Computed values

When Hf6Ni16Si7 [Fm-3m] is calculated with DFT-r2SCAN, the vibrational entropy (50 K) is 44 J/(mol K), the vibrational entropy (100 K) is 203 J/(mol K), the vibrational entropy (200 K) is 531 J/(mol K), the vibrational entropy (298 K) is 777 J/(mol K), the vibrational entropy (600 K) is 1256 J/(mol K) and the vibrational entropy (1000 K) is 1618 J/(mol K). When wolframite-type MnMoO$_4$ [P2/c, monoclinic] is calculated with r²SCAN+U, the vibrational entropy (50 K) is 6.0 J/(mol K), the vibrational entropy (100 K) is 25.8 J/(mol K), the vibrational entropy (200 K) is 72.6 J/(mol K), the vibrational entropy (298 K) is 113.4 J/(mol K), the vibrational entropy (600 K) is 201.6 J/(mol K) and the vibrational entropy (1000 K) is 274.2 J/(mol K). In experiments on MnMoO4 (monoclinic, C2/m), the standard entropy is 136 J/(mol K) (298 K). We ran DFT-r2SCAN on Ba3CrO6 [Cmc21] and found that its vibrational entropy (50 K) is 45 J/(mol K), its vibrational entropy (100 K) is 111 J/(mol K), its vibrational entropy (200 K) is 215 J/(mol K), its vibrational entropy (298 K) is 291 J/(mol K), its vibrational entropy (600 K) is 444 J/(mol K) and its vibrational entropy (1000 K) is 566 J/(mol K). We ran DFT-r2SCAN on Cr2VS4 [Cm] and found that its vibrational entropy (50 K) is 7.0 J/(mol K), its vibrational entropy (100 K) is 37.1 J/(mol K), its vibrational entropy (200 K) is 109.2 J/(mol K), its vibrational entropy (298 K) is 166.6 J/(mol K), its vibrational entropy (600 K) is 280.7 J/(mol K) and its vibrational entropy (1000 K) is 368.2 J/(mol K). When monoclinic CuNbTe$_2$ [P2$_1$/m, monoclinic] is calculated with DFT-r2SCAN, the vibrational entropy (50 K) is 17.6 J/(mol K), the vibrational entropy (100 K) is 55.2 J/(mol K), the vibrational entropy (200 K) is 112.0 J/(mol K), the vibrational entropy (298 K) is 149.6 J/(mol K), the vibrational entropy (600 K) is 217.6 J/(mol K) and the vibrational entropy (1000 K) is 268.4 J/(mol K). We ran DFT-r2SCAN on monoclinic BiMoO$_4$F [C2/m, monoclinic] and found that its vibrational entropy (50 K) is 29.4 J/(mol K), its vibrational entropy (100 K) is 72.1 J/(mol K), its vibrational entropy (200 K) is 142.1 J/(mol K), its vibrational entropy (298 K) is 193.9 J/(mol K), its vibrational entropy (600 K) is 299.6 J/(mol K) and its vibrational entropy (1000 K) is 384.3 J/(mol K). We ran r²SCAN+U on cubic Mg$_6$FeO$_8$ [Fm$\bar{3}$m, cubic] and found that its vibrational entropy (50 K) is 3 J/(mol K), its vibrational entropy (100 K) is 22 J/(mol K), its vibrational entropy (200 K) is 108 J/(mol K), its vibrational entropy (298 K) is 202 J/(mol K), its vibrational entropy (600 K) is 422 J/(mol K) and its vibrational entropy (1000 K) is 602 J/(mol K). When Li2Cu2TeO6 [C2/m] is calculated with DFT-r2SCAN, the vibrational entropy (50 K) is 12 J/(mol K), the vibrational entropy (100 K) is 46 J/(mol K), the vibrational entropy (200 K) is 129 J/(mol K), the vibrational entropy (298 K) is 204 J/(mol K), the vibrational entropy (600 K) is 368 J/(mol K) and the vibrational entropy (1000 K) is 503 J/(mol K). We ran r²SCAN+U on triclinic Mo$_2$Si$_4$O$_7$(PO$_4$)$_4$ [P$\bar{1}$, triclinic] and found that its vibrational entropy (50 K) is 40 J/(mol K), its vibrational entropy (100 K) is 132 J/(mol K), its vibrational entropy (200 K) is 337 J/(mol K), its vibrational entropy (298 K) is 515 J/(mol K), its vibrational entropy (600 K) is 937 J/(mol K) and its vibrational entropy (1000 K) is 1313 J/(mol K). When orthorhombic La$_5$Y$_3$O$_{12}$ [I2$_1$2$_1$2$_1$, orthorhombic] is calculated with DFT-r2SCAN, the vibrational entropy (50 K) is 32 J/(mol K), the vibrational entropy (100 K) is 118 J/(mol K), the vibrational entropy (200 K) is 312 J/(mol K), the vibrational entropy (298 K) is 468 J/(mol K), the vibrational entropy (600 K) is 788 J/(mol K) and the vibrational entropy (1000 K) is 1034 J/(mol K). We ran DFT-r2SCAN on orthorhombic NaAl(CO$_3$)(OH)$_2$ [Imma, orthorhombic] and found that its vibrational entropy (50 K) is 7 J/(mol K), its vibrational entropy (100 K) is 30 J/(mol K), its vibrational entropy (200 K) is 83 J/(mol K), its vibrational entropy (298 K) is 131 J/(mol K), its vibrational entropy (600 K) is 247 J/(mol K) and its vibrational entropy (1000 K) is 353 J/(mol K). When it is measured, the standard entropy is 132 J/(mol K) (298.15 K, evaluated compilation). We ran r²SCAN+U on rhombohedral MgNi$_2$IrO$_6$ [R3, rhombohedral] and found that its vibrational entropy (50 K) is 6 J/(mol K), its vibrational entropy (100 K) is 32 J/(mol K), its vibrational entropy (200 K) is 102 J/(mol K), its vibrational entropy (298 K) is 169 J/(mol K), its vibrational entropy (600 K) is 317 J/(mol K) and its vibrational entropy (1000 K) is 439 J/(mol K). When monoclinic Cu$_2$ZnSiSeS$_3$ [Cm, monoclinic] is calculated with DFT-r2SCAN, the vibrational entropy (50 K) is 26.4 J/(mol K), the vibrational entropy (100 K) is 78.4 J/(mol K), the vibrational entropy (200 K) is 169.6 J/(mol K), the vibrational entropy (298 K) is 236.8 J/(mol K), the vibrational entropy (600 K) is 368.0 J/(mol K) and the vibrational entropy (1000 K) is 468.0 J/(mol K). When tetragonal Ag$_2$ScInS$_4$ [I$\bar{4}$, tetragonal] is calculated with DFT-r2SCAN, the vibrational entropy (50 K) is 60.8 J/(mol K), the vibrational entropy (100 K) is 126.4 J/(mol K), the vibrational entropy (200 K) is 227.2 J/(mol K), the vibrational entropy (298 K) is 297.6 J/(mol K), the vibrational entropy (600 K) is 431.2 J/(mol K) and the vibrational entropy (1000 K) is 532.0 J/(mol K). When alpha-Cu$_2$P$_2$O$_7$ is calculated with DFT-r2SCAN, the vibrational entropy (50 K) is 14 J/(mol K), the vibrational entropy (100 K) is 51 J/(mol K), the vibrational entropy (200 K) is 124 J/(mol K), the vibrational entropy (298 K) is 189 J/(mol K), the vibrational entropy (600 K) is 337 J/(mol K) and the vibrational entropy (1000 K) is 464 J/(mol K). We ran r²SCAN+U on CoMnWO6 [P-31c] and found that its vibrational entropy (50 K) is 9.0 J/(mol K), its vibrational entropy (100 K) is 34.2 J/(mol K), its vibrational entropy (200 K) is 96.3 J/(mol K), its vibrational entropy (298 K) is 153.9 J/(mol K), its vibrational entropy (600 K) is 284.4 J/(mol K) and its vibrational entropy (1000 K) is 393.3 J/(mol K). When monoclinic MgSbF$_5$ [P2$_1$/c, monoclinic] is calculated with DFT-r2SCAN, the vibrational entropy (50 K) is 14.7 J/(mol K), the vibrational entropy (100 K) is 50.4 J/(mol K), the vibrational entropy (200 K) is 120.4 J/(mol K), the vibrational entropy (298 K) is 175.7 J/(mol K), the vibrational entropy (600 K) is 287.7 J/(mol K) and the vibrational entropy (1000 K) is 374.5 J/(mol K). We ran DFT-r2SCAN on hexagonal Na$_3$La$_9$O$_3$(BO$_3$)$_8$ [P$\bar{6}$2m, hexagonal] and found that its vibrational entropy (50 K) is 61 J/(mol K), its vibrational entropy (100 K) is 249 J/(mol K), its vibrational entropy (200 K) is 630 J/(mol K), its vibrational entropy (298 K) is 931 J/(mol K), its vibrational entropy (600 K) is 1584 J/(mol K) and its vibrational entropy (1000 K) is 2134 J/(mol K). When CdI2-type SiS$_2$ is calculated with r²SCAN+rVV10, the vibrational entropy (100 K) is 11.4 J/(mol K), the vibrational entropy (200 K) is 37.2 J/(mol K), the vibrational entropy (298 K) is 59.7 J/(mol K), the vibrational entropy (600 K) is 106.8 J/(mol K) and the vibrational entropy (1000 K) is 144.0 J/(mol K). Measurements on SiS2 (Ibam) find a standard entropy of 80.3 J/(mol K) (298 K). When PtBe5 [F-43m] is calculated with DFT-r2SCAN, the vibrational entropy (50 K) is 3.6 J/(mol K), the vibrational entropy (100 K) is 15.6 J/(mol K), the vibrational entropy (200 K) is 48.6 J/(mol K), the vibrational entropy (298 K) is 82.8 J/(mol K), the vibrational entropy (600 K) is 166.2 J/(mol K) and the vibrational entropy (1000 K) is 237.6 J/(mol K). We ran DFT-r2SCAN on wolframite InTaO$_4$ [P2/c, monoclinic] and found that its vibrational entropy (50 K) is 7.2 J/(mol K), its vibrational entropy (100 K) is 28.8 J/(mol K), its vibrational entropy (200 K) is 75.6 J/(mol K), its vibrational entropy (298 K) is 116.4 J/(mol K), its vibrational entropy (600 K) is 205.2 J/(mol K) and its vibrational entropy (1000 K) is 277.8 J/(mol K). We ran DFT-r2SCAN on orthorhombic Ca$_3$Pd [Pnma, orthorhombic] and found that its vibrational entropy (50 K) is 26.0 J/(mol K), its vibrational entropy (100 K) is 68.4 J/(mol K), its vibrational entropy (200 K) is 128.4 J/(mol K), its vibrational entropy (298 K) is 166.4 J/(mol K), its vibrational entropy (600 K) is 234.8 J/(mol K) and its vibrational entropy (1000 K) is 285.6 J/(mol K). We ran r²SCAN+rVV10 on tetragonal BaMg$_2$Sb$_2$ [I4/mmm, tetragonal] and found that its vibrational entropy (50 K) is 35.5 J/(mol K), its vibrational entropy (100 K) is 84.5 J/(mol K), its vibrational entropy (200 K) is 155.0 J/(mol K), its vibrational entropy (298 K) is 201.0 J/(mol K), its vibrational entropy (600 K) is 286.0 J/(mol K) and its vibrational entropy (1000 K) is 349.0 J/(mol K). When orthorhombic AgInS$_2$ [Pna2$_1$, orthorhombic] is calculated with DFT-r2SCAN, the vibrational entropy (50 K) is 30.4 J/(mol K), the vibrational entropy (100 K) is 64.4 J/(mol K), the vibrational entropy (200 K) is 116.0 J/(mol K), the vibrational entropy (298 K) is 151.6 J/(mol K), the vibrational entropy (600 K) is 218.4 J/(mol K) and the vibrational entropy (1000 K) is 268.8 J/(mol K). When perovskite LaNiO$_3$ [R$\bar{3}$c, rhombohedral] is calculated with r²SCAN+U, the vibrational entropy (50 K) is 7.0 J/(mol K), the vibrational entropy (100 K) is 27.0 J/(mol K), the vibrational entropy (200 K) is 72.5 J/(mol K), the vibrational entropy (298 K) is 110.5 J/(mol K), the vibrational entropy (600 K) is 189.0 J/(mol K) and the vibrational entropy (1000 K) is 250.5 J/(mol K). When Cu3AsSe2S2 [C2] is calculated with DFT-r2SCAN, the vibrational entropy (50 K) is 36.0 J/(mol K), the vibrational entropy (100 K) is 100.8 J/(mol K), the vibrational entropy (200 K) is 206.4 J/(mol K), the vibrational entropy (298 K) is 278.4 J/(mol K), the vibrational entropy (600 K) is 412.8 J/(mol K) and the vibrational entropy (1000 K) is 513.6 J/(mol K). We ran r²SCAN+rVV10 on rhombohedral MoTeSe [R3m, rhombohedral] and found that its vibrational entropy (50 K) is 9.0 J/(mol K), its vibrational entropy (100 K) is 30.9 J/(mol K), its vibrational entropy (200 K) is 69.3 J/(mol K), its vibrational entropy (298 K) is 96.3 J/(mol K), its vibrational entropy (600 K) is 146.4 J/(mol K) and its vibrational entropy (1000 K) is 184.2 J/(mol K). We ran DFT-r2SCAN on α-Ta$_2$C [P$\bar{3}$m1, trigonal] and found that its vibrational entropy (50 K) is 4.5 J/(mol K), its vibrational entropy (100 K) is 20.7 J/(mol K), its vibrational entropy (200 K) is 49.5 J/(mol K), its vibrational entropy (298 K) is 71.4 J/(mol K), its vibrational entropy (600 K) is 117.0 J/(mol K) and its vibrational entropy (1000 K) is 153.6 J/(mol K). Experiment gives it a standard entropy of 81.6 J/(mol K) (α, hexagonal, 298 K). We ran DFT-r2SCAN on cubic HoHO [F$\bar{4}$3m, cubic] and found that its vibrational entropy (50 K) is 3.9 J/(mol K), its vibrational entropy (100 K) is 14.4 J/(mol K), its vibrational entropy (200 K) is 34.8 J/(mol K), its vibrational entropy (298 K) is 51.3 J/(mol K), its vibrational entropy (600 K) is 89.1 J/(mol K) and its vibrational entropy (1000 K) is 122.7 J/(mol K). When hexagonal SrCaAs$_2$ [P$\bar{6}$2m, hexagonal] is calculated with r²SCAN+rVV10, the vibrational entropy (50 K) is 15.6 J/(mol K), the vibrational entropy (100 K) is 52.4 J/(mol K), the vibrational entropy (200 K) is 109.2 J/(mol K), the vibrational entropy (298 K) is 146.8 J/(mol K), the vibrational entropy (600 K) is 214.8 J/(mol K) and the vibrational entropy (1000 K) is 265.2 J/(mol K). When orthorhombic CuMnHfSe$_4$ [Imma, orthorhombic] is calculated with DFT-r2SCAN, the vibrational entropy (50 K) is 37.8 J/(mol K), the vibrational entropy (100 K) is 104.3 J/(mol K), the vibrational entropy (200 K) is 205.1 J/(mol K), the vibrational entropy (298 K) is 270.2 J/(mol K), the vibrational entropy (600 K) is 389.9 J/(mol K) and the vibrational entropy (1000 K) is 478.1 J/(mol K). We ran DFT-r2SCAN on rhombohedral SrZr$_4$(AsO$_4$)$_6$ [R$\bar{3}$, rhombohedral] and found that its vibrational entropy (50 K) is 74 J/(mol K), its vibrational entropy (100 K) is 214 J/(mol K), its vibrational entropy (200 K) is 494 J/(mol K), its vibrational entropy (298 K) is 724 J/(mol K), its vibrational entropy (600 K) is 1225 J/(mol K) and its vibrational entropy (1000 K) is 1645 J/(mol K).